Zn<sub>2</sub>IrNb in Pmmn / r2SCAN meta-GGA / electric field gradient V<sub>zz</sub> at Nb 7.80 ×10²¹ V/m² / niobium electric field gradient (EFG) asymmetry parameter 0.71 / magnitude of C<sub>Q</sub>(Nb) 60.4 MHz / highest zero-field quadrupole resonance frequency of the Nb nuclei 9.63 MHz / electric field gradient V<sub>zz</sub> at Zn 6.23 ×10²¹ V/m² / zinc electric field gradient (EFG) asymmetry parameter 0.63
pyrite-type SnO<sub>2</sub> in Pa-3, O self-interstitial (O<sub>i</sub>) / HSE06 hybrid DFT / (+2/+1) level relative to the valence band maximum 0.67 eV / (+2/+1) level's depth below the conduction band minimum 1.90 eV / (+1/0) level relative to the valence band maximum 1.13 eV / (+1/0) level's depth below the conduction band minimum 1.43 eV
double perovskite NbInCa<sub>2</sub>O<sub>6</sub>, valence-band holes / HSE06+SOC / maximum power factor per unit relaxation time (PF/τ) at room temperature 22 ×10¹⁰ W/(m K² s) / maximum power factor per unit relaxation time (PF/τ) at 600 K 25 ×10¹⁰ W/(m K² s) / maximum power factor per unit relaxation time (PF/τ) at 900 K 24 ×10¹⁰ W/(m K² s)
K2TaNbO6 in P-1 / r2SCAN meta-GGA / K<sub>0</sub> 46 GPa
CdH<sub>2</sub>SBr<sub>2</sub> in Cmc2<sub>1</sub> / r²SCAN+rVV10 / volume per atom 21.4 Å³ per atom
CsAgTeF₆ in P1 / r2SCAN meta-GGA / heat of formation -2.19 eV per atom
MnCrTa<sub>2</sub> in Fm-3m / DFT (PBEsol) / lowest Γ-point phonon frequency excluding acoustic modes (imaginary reported as negative) 177.1 cm⁻¹
HfNa<sub>2</sub>Se<sub>3</sub> in C2/m / r2SCAN meta-GGA / mean Na Bader volume 9.4 Å3 / mean Hf Bader volume 13.4 Å3 / mean Se Bader volume 36.6 Å3
rosiaite-type CaSb<sub>2</sub>O<sub>6</sub> / HSE06 hybrid DFT / computed bandgap energy 4.82 eV [measured: band gap 5.0 eV (powder, optical)]
CrNaTe<sub>2</sub> in P-3m1 / MGGAC / magnetic moment per atom 0.75 μ_B/atom [measured: saturation moment per atom 0.65 μB (single crystal, in a saturating field, 2 K, SQUID magnetometry)]
falottaite (MnC₂O₄·3H₂O) / r²SCAN+U+rVV10 / Néel temperature 3.5 K / mean-field ordering temperature 20 K / Curie-Weiss temperature θ<sub>CW</sub> -19 K
AgIn0.875Ga0.125Se2 in I-42d, random alloy / r²SCAN+rVV10 / heat of formation -0.50 eV per atom
Ba4PdO6 in R-3c / r2SCAN meta-GGA / first-order pressure coefficient of the electronic gap -0.7 meV/GPa / computed band gap volume deformation potential 0.06 eV / computed change in the smallest direct energy gap per unit volumetric strain 0.06 eV / bulk modulus B 84.0 GPa
(11-20)-oriented AlNb<sub>4</sub>C<sub>2</sub>As surface in P-6m2, 6.4 Å thick film / DFT (PBEsol) / workfunction 3.84 eV
Sc<sub>4</sub>SeS<sub>5</sub> in C2/m, valence-band holes / HSE06+SOC / 600 K Seebeck coefficient when doped to 1e+18 carriers per cubic centimeter 636 μV K⁻¹ / 600 K Seebeck coefficient when doped to 1e+19 carriers per cubic centimeter 440 μV K⁻¹ / 600 K Seebeck coefficient when doped to 1e+20 carriers per cubic centimeter 254 μV K⁻¹ / 600 K Seebeck coefficient when doped to 1e+21 carriers per cubic centimeter 103 μV K⁻¹
TiMgTeO<sub>6</sub> in P312 / r²SCAN+U / volume per atom 10.3 Å³ per atom
Bi<sub>2</sub>GaAu<sub>4</sub>Sb in P2/m / r2SCAN meta-GGA / N_5d(E<sub>F</sub>) of Au in states/(eV·Au atom) 0.095 / N_4s(E<sub>F</sub>) of Ga in states/(eV·Ga atom) 0.073 / N_4p(E<sub>F</sub>) of Ga in states/(eV·Ga atom) 0.45 / N_6s(E<sub>F</sub>) of Bi in states/(eV·Bi atom) 0.020 / N_6p(E<sub>F</sub>) of Bi in states/(eV·Bi atom) 0.61 / N_5s(E<sub>F</sub>) of Sb in states/(eV·Sb atom) 0.040
Hf<sub>2</sub>ULi<sub>2</sub>S<sub>6</sub> in C2/m / r2SCAN meta-GGA / heat of formation -1.73 eV per atom
PuCs<sub>2</sub>Cl<sub>4</sub>F<sub>2</sub> in C2/m / r²SCAN+U / magnetic moment per atom 0.44 μ_B/atom
RuBiO<sub>4</sub> in Pc / r2SCAN meta-GGA / average phonon frequency of the Bi atoms 95 cm⁻¹ / average phonon frequency of the Ru atoms 252 cm⁻¹ / average phonon frequency of the O atoms 395 cm⁻¹
CdTlRbO<sub>2</sub> in C2/m / r²SCAN+rVV10 / valence-band separation E<sub>v1</sub> − E<sub>v2</sub> 0.53 eV
Yb(IO3)3 in P21/c / r2SCAN meta-GGA / magnetic moment per atom 0.00 μ_B/atom
GaCo<sub>2</sub>Hf<sub>2</sub> in Immm / r2SCAN meta-GGA / elastic stiffness constant C<sub>44</sub> 43.0 GPa / elastic stiffness constant C<sub>55</sub> 68.4 GPa / elastic stiffness constant C<sub>66</sub> 78.4 GPa
WCaBa<sub>2</sub>O<sub>6</sub> in I4/m, vanadium incorporated on the W sublattice / r²SCAN with HSE06 band edges (remark: further charges may be stable) / spectral width of the emission at room temperature (e⁻ capture, initial q = 0) 0.74 eV